Simulation summary

orthorhombic ScTiMo2C4 in Pnnm, #58 by r²SCAN → formation energy -0.5 eV per atom
MgAgAs-type TiPtGe by PET-OMat-S (machine-learned potential) → formation energy -0.9 eV per atom
orthorhombic AgCuSn2 in Pmm2, #25 by GGA-PBEsol → formation energy 0.1 eV per atom
hexagonal Li2S in P63/mmc, #194 by HSE → formation energy -1.3 eV per atom [experiment: Li2S (Fm-3m): formation enthalpy -445.6 kJ/mol]
rhombohedral ordered Sc0.4In0.4Ga0.2N in R3m, #160 by DFT-LDA → formation energy -1.0 eV per atom
cubic PdTl3I in Pm-3m, #221 by r²SCAN+rVV10 → formation energy -0.4 eV per atom
4H-SnS2 in P63mc, sheet, 1 layer by r²SCAN+rVV10 (remark: doubtful: it includes the strain energy of another functional's geometry) → formation energy -0.5 eV per atom
orthorhombic Ti4VCN4 in Immm, #71 by GGA-PBEsol → formation energy -1.6 eV per atom
C15 ZrMo2 in Fd-3m by GGA-PBE → formation energy -0.1 eV per atom [experiment: formation enthalpy -17.4 kJ/mol, or -0.06011 eV/atom (powder, high-temperature direct synthesis calorimetry)]
tetragonal AlCdC2Ni6 in P4/mmm, #123, 1/1 superlattice by DFT-LDA (remark: doubtful: it includes the strain energy of another functional's geometry) → formation energy -0.2 eV per atom
SBrCl3 in Pc by r²SCAN+rVV10 → formation energy -0.2 eV per atom
orthorhombic Li2TiTeO6 in Pnn2, #34 by r²SCAN+rVV10 → formation energy -2.2 eV per atom